DFT results

At the r²SCAN level, tetragonal Zr2Cu shows a zero-point lattice expansion ΔV/V of 0.27 % of volume, an equilibrium volume at 300 K of 19.48 Å^3/atom, a ρ(300 K) of 6.99 g/cm^3, a static bulk modulus of 113 GPa, an inverse compressibility at 0 K of 112 GPa and an inverse compressibility at 300 K of 110 GPa. As measured, Zr2Cu (I4/mmm) has a volume of 19.33 Å³/atom (diffraction).